Calculated properties

compound & symmetry & system & functional & remark & result & lab value \\
\hline
TaB & Cmcm & dilute Cu solute & r2SCAN meta-GGA & it replaces B; with a chemical potential of -1.6 eV for the replaced atom & solution energy E_sol (elemental solute reference) 0.98 eV & - \\
L10 VPt & - & (100) plane strained biaxially by +1.5% & PET-OMat-S (machine-learned potential) & - & V/N 14.6 Å3/atom & unstrained VPt (P4/mmm): volume = 14.08 Å³/atom (diffraction) \\